Calculated properties

Formula & Space group & Functional & Result & observed \\
\hline
RbMoCl$_6$ & C2/c, #15 & HSE06 & largest magnitude of the magnetisation integrated over one Mo-centred atomic sphere 0.70 μB & - \\
Cu$_3$Cr$_4$(PO$_4$)$_6$ & P-1, #2 & HSE06 & largest magnitude of the magnetisation integrated over one Cr-centred atomic sphere 2.38 μB; largest magnitude of the magnetisation integrated over one Cu-centred atomic sphere 0.81 μB & - \\
C8H10CuN6S2 & P-1 & HSE06 & largest magnitude of the magnetisation integrated over one Cu-centred atomic sphere 0.73 μB & - \\
AgSnSiSe4 & I-4 & HSE06 & largest magnitude of the magnetisation integrated over one Sn-centred atomic sphere 0.14 μB; largest magnitude of the magnetisation integrated over one Se-centred atomic sphere 0.10 μB & - \\
VF$_4$ & P2$_1$/c, #14 & HSE06 & largest magnitude of the magnetisation integrated over one V-centred atomic sphere 0.75 μB & - \\
K$_3$Tl$_3$NiBr$_8$ & R-3m, #166 & HSE06 & largest magnitude of the magnetisation integrated over one Ni-centred atomic sphere 1.69 μB & - \\
Tl$_2$GaCrCl$_6$ & P-1, #2 & HSE06 & largest magnitude of the magnetisation integrated over one Cr-centred atomic sphere 2.84 μB & - \\
MnOF & Imma & HSE06 & largest magnitude of the magnetisation integrated over one Mn-centred atomic sphere 3.29 μB & - \\
Cs$_2$MoBr$_4$Cl$_2$ & C2/m, #12 & HSE06 & largest magnitude of the magnetisation integrated over one Mo-centred atomic sphere 1.40 μB & - \\
SrCr$_3$(P$_2$O$_7$)$_2$ & P2$_1$/c, #14 & HSE06 & largest magnitude of the magnetisation integrated over one Cr-centred atomic sphere 3.18 μB & - \\
Fe$_3$V$_2$P$_6$O$_{24}$Te & P1, #1 & HSE06 & largest magnitude of the magnetisation integrated over one Fe-centred atomic sphere 4.05 μB; largest magnitude of the magnetisation integrated over one V-centred atomic sphere 2.17 μB & - \\
Li$_4$Mn$_3$Sb(PO$_4$)$_4$ & P1, #1 & HSE06 & largest magnitude of the magnetisation integrated over one Mn-centred atomic sphere 4.26 μB; largest magnitude of the magnetisation integrated over one Sb-centred atomic sphere 0.11 μB & - \\
MoBrCl$_3$ & P-1, #2 & HSE06 & largest magnitude of the magnetisation integrated over one Mo-centred atomic sphere 1.35 μB & - \\
Ba$_2$YbReO$_6$ & Fm-3m, #225 & HSE06 & largest magnitude of the magnetisation integrated over one Yb-centred atomic sphere 0.97 μB; largest magnitude of the magnetisation integrated over one Re-centred atomic sphere 0.88 μB & - \\
Ca$_3$Fe$_2$Ga$_2$O$_{10}$ & Pc, #7 & HSE06 & largest magnitude of the magnetisation integrated over one Fe-centred atomic sphere 3.30 μB; largest magnitude of the magnetisation integrated over one O-centred atomic sphere 0.14 μB & - \\
CaV2O4 & P21/c & HSE06 & largest magnitude of the magnetisation integrated over one V-centred atomic sphere 1.51 μB & ordered moment 0.97 μB (monoclinic distorted CaFe2O4-type, single crystal, for V, 6 K, single-crystal neutron diffraction) \\
Tl$_2$CaPaS$_4$ & P2/m, #10 & HSE06 & largest magnitude of the magnetisation integrated over one Pa-centred atomic sphere 0.84 μB & - \\
NiCoGeO$_4$ & Imma, #74 & HSE06 & largest magnitude of the magnetisation integrated over one Co-centred atomic sphere 2.62 μB; largest magnitude of the magnetisation integrated over one Ni-centred atomic sphere 1.72 μB; largest magnitude of the magnetisation integrated over one O-centred atomic sphere 0.10 μB & - \\
Na$_2$UNbO$_6$ & P4mm, #99 & HSE06 & largest magnitude of the magnetisation integrated over one U-centred atomic sphere 0.87 μB & - \\
Ba$_6$Y$_2$Fe$_4$O$_{15}$ & P2/c, #13 & HSE06 & largest magnitude of the magnetisation integrated over one Fe-centred atomic sphere 3.78 μB; largest magnitude of the magnetisation integrated over one O-centred atomic sphere 0.20 μB & - \\
TiGeMoO6 & P-31c & HSE06 & largest magnitude of the magnetisation integrated over one Mo-centred atomic sphere 1.15 μB & - \\
K3Ag2Zr4F23 & P21/c & HSE06 & largest magnitude of the magnetisation integrated over one Ag-centred atomic sphere 0.64 μB; largest magnitude of the magnetisation integrated over one F-centred atomic sphere 0.11 μB & - \\
RbMnCl3·2H2O & P-1 & HSE06 & largest magnitude of the magnetisation integrated over one Mn-centred atomic sphere 4.28 μB & - \\
KCuAuBr6 & P1 & HSE06 & largest magnitude of the magnetisation integrated over one Cu-centred atomic sphere 0.55 μB & - \\
Rb4Mg3MnF12 & Im-3m & HSE06 & largest magnitude of the magnetisation integrated over one Mn-centred atomic sphere 4.28 μB & - \\
NiAl$_2$O$_4$ & Imma, #74 & HSE06 & largest magnitude of the magnetisation integrated over one Ni-centred atomic sphere 1.68 μB & - \\
chloromenite (Cu$_9$O$_2$(SeO$_3$)$_4$Cl$_6$) & - & HSE06 & largest magnitude of the magnetisation integrated over one Cu-centred atomic sphere 0.76 μB; largest magnitude of the magnetisation integrated over one O-centred atomic sphere 0.12 μB; largest magnitude of the magnetisation integrated over one Cl-centred atomic sphere 0.11 μB & - \\
Na$_2$Mg$_2$IO$_6$ & C2/m, #12 & HSE06 & largest magnitude of the magnetisation integrated over one O-centred atomic sphere 0.14 μB; largest magnitude of the magnetisation integrated over one I-centred atomic sphere 0.11 μB & - \\
rutile MnF$_2$ & - & HSE06 & largest magnitude of the magnetisation integrated over one Mn-centred atomic sphere 4.27 μB & ordered moment 5.12 μB (for Mn, neutron powder diffraction) \\
Na$_3$NiRh$_3$O$_8$ & R-3m, #166 & HSE06 & largest magnitude of the magnetisation integrated over one Ni-centred atomic sphere 1.56 μB; largest magnitude of the magnetisation integrated over one Rh-centred atomic sphere 0.32 μB & - \\
CuRhTeO$_6$ & P-31c, #163 & HSE06 & largest magnitude of the magnetisation integrated over one Cu-centred atomic sphere 0.83 μB; largest magnitude of the magnetisation integrated over one Rh-centred atomic sphere 0.58 μB & - \\
Co$_2$Te$_2$BrCl & Pmm2, #25 & HSE06 & largest magnitude of the magnetisation integrated over one Co-centred atomic sphere 0.79 μB & - \\